Calculated properties

| crystal | space group | system | measured | method | volume [Å³ per atom] |
|---|---|---|---|---|---|
| ullmannite-type IrSbSe | - | - | - | r²SCAN | 20.1 |
| monoclinic Ga3Zn8Sr3 | C2/m, No. 12 | - | - | r²SCAN | 19.9 |
| trigonal AlGa3N2As2 | P3m1, No. 156 | - | - | optB88-vdW | 17.2 |
| FePd6Al | Cmmm | - | - | r²SCAN | 14.5 |
| tetragonal spinel lithium zinc niobate | - | - | volume = 11.09 Å³/atom (diffraction) | GGA-PBE | 11.4 |
| orthorhombic C7H3NO6U | P212121, No. 19 | - | - | r²SCAN+rVV10 | 12.5 |
| Sc2CF2 MXene | - | - | - | HSE | 13.3 |
| Ga3Al2N4P | R3m | -1% biaxial strain in the (10-10) plane | - | PET-OMAD-S (machine-learned potential) | 12.3 |